- Al2BP2As [P3m1], -1.5% biaxial strain in the (10-10) plane: rMS-RPBEl mean atomic volume 18.3 Å³/atom
- tetragonal PdRh₅ [P4/mmm]: PET-OMAD-S (machine-learned potential) mean atomic volume 13.7 Å³/atom
- Li5PO5 [C2/m]: LDA mean atomic volume 7.8 Å³/atom
- rhombohedral SnMgTe₂ [R-3m], 1.5 GPa: HSE06 mean atomic volume 28.4 Å³/atom
- monoclinic lead zirconate titanate 50/50 [Pm]: MACE-MPA-0 (machine-learned potential) (remark: doubtful: it relaxed to a cell whose proportions differ from the given one's by over 8%) mean atomic volume 17.9 Å³/atom
- tetragonal Cu₄Zr₆TiSc [I4mm], (001)-plane biaxial strain: +1.2%: PBEsol mean atomic volume 18.3 Å³/atom
- rhombohedral YTlO₂ [R-3m]: r2SCAN mean atomic volume 16.9 Å³/atom
- monoclinic GaCl₂I [C2/m], 3 GPa: PET-OMat-S+D3(BJ) (machine-learned potential) mean atomic volume 27.8 Å³/atom
- cubic Rh₃Ti [Pm-3m]: r2SCAN0 mean atomic volume 13.6 Å³/atom [experiment: volume = 13.96 Å³/atom (diffraction)]
- CuInSn6 [R-3]: SG4 mean atomic volume 24.9 Å³/atom
- tetragonal SnAlMn [P4/nmm], FM configuration: PBEsol mean atomic volume 16.8 Å³/atom
- rhombohedral BeRb₄AsP [R3m]: rSCAN mean atomic volume 37.5 Å³/atom
- trigonal AlInSrGe₂ [P3m1]: r2SCAN mean atomic volume 25.0 Å³/atom
- orthorhombic NbHfCo₄Si₄ [Cmmm]: HSE06 mean atomic volume 12.7 Å³/atom
- NbW2Mo9 [Immm], +0.75% biaxial strain in the (010) plane: r2SCAN+SOC mean atomic volume 16.0 Å³/atom
- PbₓRh₁₋ₓO₂ (x = 0.25) [P4₂/mnm], random substitutional alloy: r2SCAN mean atomic volume 11.3 Å³/atom
- monoclinic carbon [C2/m]: r2SCAN mean atomic volume 6.1 Å³/atom [experiment: C (Fd-3m): volume = 5.67 Å³/atom (diffraction)]
- tetragonal V₂TaO₆ [P4₂/mnm]: r2SCAN mean atomic volume 10.5 Å³/atom
- orthorhombic Si₄C₃Ge [Pmm2]: SevenNet-0 (machine-learned potential) mean atomic volume 12.6 Å³/atom
- orthorhombic Pt₃HfSc₂ [Immm]: r2SCAN mean atomic volume 18.6 Å³/atom
- orthorhombic Bi₂Ta₂O [Cmmm]: r2SCAN+rVV10 mean atomic volume 25.4 Å³/atom
- monoclinic MnRbHP₃O₁₀ [C2]: r2SCAN+U mean atomic volume 14.0 Å³/atom
- rhombohedral Ag₄PdY [R3m]: r2SCAN-L mean atomic volume 19.2 Å³/atom
- monoclinic C₈H₅NiS₅ [P2₁], 1.5 GPa: r2SCAN+D3(BJ) mean atomic volume 12.6 Å³/atom [experiment: C8H5NiS5 (P21) at ambient pressure: volume = 14.36 Å³/atom (293 K, diffraction)]
- tetragonal TaAcS₄ [I4₁/amd]: r2SCAN+rVV10 mean atomic volume 29.8 Å³/atom
- tetragonal Tl₃PdSr₄ [P4/mmm]: r2SCAN mean atomic volume 31.6 Å³/atom
- Cs6PbS4 [P63mc]: r2SCAN+rVV10 mean atomic volume 39.4 Å³/atom
- monoclinic AuCs₄I₇ [C2/m]: r2SCAN+rVV10 mean atomic volume 51.3 Å³/atom
- Y2SbO5 [P-1]: r2SCAN+rVV10 mean atomic volume 13.5 Å³/atom
- trigonal TaNbC₂ [P3m1]: PBEsol mean atomic volume 13.8 Å³/atom
- triclinic nitrogen(IV) oxide [P-1], 8 GPa: optB86b-vdW mean atomic volume 9.8 Å³/atom [experiment: NO2 (P21/c) at ambient pressure: volume = 13.54 Å³/atom (228 K, diffraction)]
- orthorhombic CuAcSrO₄ [Cmcm]: r2SCAN mean atomic volume 13.7 Å³/atom